DFT results

According to GW (G₀W₀@r2SCAN), BaHfS3 (barium hafnium sulfide) (Pnma) has a calculated smallest valence-to-conduction band separation at the same k-point of 2.44 eV, a quasiparticle renormalization factor Z at the VBM of 0.76, a Z(CBM) of 0.78, a calculated band gap in the presence of spin-orbit coupling of 2.34 eV and a calculated SOC-corrected minimum direct gap of 2.34 eV.
At the r2SCAN+U level, KFeSiO4 (P63) shows a calculated smallest valence-to-conduction band separation at the same k-point of 3.45 eV.
According to HSE06 hybrid DFT, ThCN (C2/m) has a calculated smallest valence-to-conduction band separation at the same k-point of 2.91 eV.
At the HSE06 hybrid DFT level, AlKGeO4 (P63) shows a calculated smallest valence-to-conduction band separation at the same k-point of 5.80 eV and a calculated band gap in the presence of spin-orbit coupling of 5.70 eV.
At the r2SCAN+U level, WVCrO6 (P-31c) shows a calculated smallest valence-to-conduction band separation at the same k-point of 0.86 eV and a calculated band gap in the presence of spin-orbit coupling of 0.79 eV.
According to BEEF-vdW, CrBr3 (R-3) has a calculated smallest valence-to-conduction band separation at the same k-point of 1.50 eV. In experiments on it, the optical gap is 1.48 eV (1.6 K, photoluminescence).
At the HSE06 hybrid DFT level, Na3HBrCl (P21/m) shows a calculated smallest valence-to-conduction band separation at the same k-point of 3.89 eV and a calculated band gap in the presence of spin-orbit coupling of 3.88 eV.
At the HSE06 hybrid DFT level, Cs2PoS2 (Cmc21) shows a calculated smallest valence-to-conduction band separation at the same k-point of 1.75 eV, a calculated band gap in the presence of spin-orbit coupling of 1.55 eV and a calculated SOC-corrected minimum direct gap of 1.63 eV.
At the HSE06 hybrid DFT level, Cd3BiBr3 (Pm) shows a calculated smallest valence-to-conduction band separation at the same k-point of 1.24 eV.
At the HSE06 hybrid DFT level, Cr3SbP6O24 (P1) shows a calculated smallest valence-to-conduction band separation at the same k-point of 1.16 eV and a calculated band gap in the presence of spin-orbit coupling of 1.14 eV.
According to HSE06 hybrid DFT, AuFr2Cl5 (I4mm) has a calculated smallest valence-to-conduction band separation at the same k-point of 2.07 eV, a calculated band gap in the presence of spin-orbit coupling of 1.78 eV and a calculated SOC-corrected minimum direct gap of 2.10 eV.
At the HSE06 hybrid DFT level, InScTe3 (Cmc21) shows a calculated smallest valence-to-conduction band separation at the same k-point of 1.27 eV.
At the HSE06 hybrid DFT level, SrMgCrP2O8 (P-1) shows a calculated smallest valence-to-conduction band separation at the same k-point of 4.29 eV.
According to HSE06 hybrid DFT, Ti2SrF11 (P-1) has a calculated smallest valence-to-conduction band separation at the same k-point of 3.51 eV.
At the HSE06 hybrid DFT level, TaBiCa2O6 (R-3) shows a calculated smallest valence-to-conduction band separation at the same k-point of 3.43 eV, a calculated band gap in the presence of spin-orbit coupling of 2.97 eV and a calculated SOC-corrected minimum direct gap of 2.97 eV.
According to HSE06 hybrid DFT, Zn3Se2Cl2 (P-4m2) has a calculated smallest valence-to-conduction band separation at the same k-point of 3.24 eV, a density of 3.98 g/cc and a decomposition energy ΔEd (compound minus competing phases) of 8 meV per atom.
At the r2SCANh level, wurtzite-derived Mg2SbN3 (Cmc21) shows a calculated smallest valence-to-conduction band separation at the same k-point of 2.71 eV, a calculated band gap in the presence of spin-orbit coupling of 2.71 eV, a density of 4.39 g/cc and a decomposition energy ΔEd (compound minus competing phases) of 6 meV per atom.
According to HSE06 hybrid DFT, Li4CoF6 (Cmcm) has a calculated smallest valence-to-conduction band separation at the same k-point of 5.44 eV.
At the HSE06 hybrid DFT level, NpCsBr6 (C2/c) shows a calculated smallest valence-to-conduction band separation at the same k-point of 1.77 eV.
According to HSE06 hybrid DFT, AlBe2AgO4 (P-3m1) has a calculated smallest valence-to-conduction band separation at the same k-point of 3.95 eV.
At the HSE06 hybrid DFT level, AlPSe4 (C2/c) shows a calculated smallest valence-to-conduction band separation at the same k-point of 2.39 eV and a calculated band gap in the presence of spin-orbit coupling of 2.29 eV.
At the r2SCAN meta-GGA level, RhMgAgF6 (P-31c) shows a calculated smallest valence-to-conduction band separation at the same k-point of 2.32 eV.
At the HSE06 hybrid DFT level, MgCu2GeSe4 (I-42m) shows a calculated smallest valence-to-conduction band separation at the same k-point of 1.26 eV and a calculated band gap in the presence of spin-orbit coupling of 1.18 eV.
At the r2SCAN meta-GGA level, AuKP2 (C2/c) shows a calculated smallest valence-to-conduction band separation at the same k-point of 1.12 eV and a calculated band gap in the presence of spin-orbit coupling of 0.51 eV.
According to HSE06 hybrid DFT, Ba3OTe2 (Pnma) has a calculated smallest valence-to-conduction band separation at the same k-point of 2.46 eV, a calculated band gap in the presence of spin-orbit coupling of 2.29 eV and a calculated SOC-corrected minimum direct gap of 2.29 eV.
At the G₀W₀@HSE06 level, rocksalt potassium bromide (structure relaxed with r2SCAN+rVV10) shows a calculated smallest valence-to-conduction band separation at the same k-point of 7.71 eV. As measured, it has a band gap of 7.6 eV.
At the HSE06 hybrid DFT level, C18H12Br5Fe2N6S6 (R3) shows a calculated smallest valence-to-conduction band separation at the same k-point of 2.41 eV.
At the HSE06+D3 level, As2Te2Se (R-3m) shows a calculated smallest valence-to-conduction band separation at the same k-point of 1.12 eV, a calculated band gap in the presence of spin-orbit coupling of 0.66 eV, a density of 6.05 g/cc and a decomposition energy ΔEd (compound minus competing phases) of 38 meV per atom. In the lab, As2Te2Se (amorphous) shows an optical gap of 0.83 eV (298 K, glass; edge at 15% transmission, 0.178 cm thick (absorption about 8 cm-1), optical transmission).
At the HSE06 hybrid DFT level, Dy2CBrCl (P3m1) (remark: 4f levels left out) shows a calculated smallest valence-to-conduction band separation at the same k-point of 1.55 eV.
At the r2SCAN+D4 level, HgF (I4/mmm) shows a calculated smallest valence-to-conduction band separation at the same k-point of 2.92 eV.
According to HSE06 hybrid DFT, Sn2BeMgAs4 (I-4) has a calculated smallest valence-to-conduction band separation at the same k-point of 1.27 eV, a calculated band gap in the presence of spin-orbit coupling of 1.15 eV and a calculated SOC-corrected minimum direct gap of 1.15 eV.
At the HSE06 hybrid DFT level, TiHfAmSrO6 (F-43m) shows a calculated smallest valence-to-conduction band separation at the same k-point of 0.77 eV.